| crystal | space group | system | method | remark | result | experiment |
|---|---|---|---|---|---|---|
| KP2HS6 | C2/c | - | r2SCAN+rVV10 | - | energy above hull 52 meV/atom; cohesive energy 3.33 eV/atom; density 1.97 g/cm³ | - |
| vanadium disilicide | Fddd | biaxial ε_∥ = -1%, (100) plane | r2SCAN | - | volume 12.3 Å³/atom | unstrained VSi2 (P6422): volume 12.82 Å³/atom (diffraction) |
| TlGeTe3 | P2_1/m | pressurized to 2 GPa | HSE06 | doubtful: the cells may differ in a second way, such as a distortion that only some of them made, so their differences needn't come from the stated change | density of states within about 0.2 eV of the Fermi level 0.281 states/eV per atom | - |
| TiTa5C3 | R3 | - | r2SCAN+SOC | - | formation energy -0.75 eV/atom | - |